hexagonal ZnTe (P63mc) | PBEsol | wavenumber of the lowest-lying optical phonon at the Brillouin zone centre (negative if imaginary): 39.59 1/cm | lattice thermal conductivity (κ_xx + κ_yy + κ_zz)/3 at room temperature: 18.24 W m⁻¹ K⁻¹ | phonon thermal conductivity perpendicular to the c-axis at room temperature: 18.19 W m⁻¹ K⁻¹ | lattice thermal conductivity κ_L along c at room temperature: 18.33 W m⁻¹ K⁻¹ | κ_l,avg (300 K, no isotope scattering): 18.94 W m⁻¹ K⁻¹ [experiment: ZnTe (F-43m): thermal conductivity = 0.18 W/(cm K) (300 K, lattice part), thermal conductivity = 18 W/(m K) (300 K)]
K2NiF4-type K2MgF4 | SevenNet-l3i5 (machine-learned potential) | wavenumber of the lowest-lying optical phonon at the Brillouin zone centre (negative if imaginary): 107.0 1/cm
NiRuAl2 (P4/mmm) | PBE | wavenumber of the lowest-lying optical phonon at the Brillouin zone centre (negative if imaginary): 158.1 1/cm
ordered Ga0.75Al0.25As (P3m1), +0.75% uniaxial strain along [0001] | GFN1-xTB (tight binding) | wavenumber of the lowest-lying optical phonon at the Brillouin zone centre (negative if imaginary): 39.42 1/cm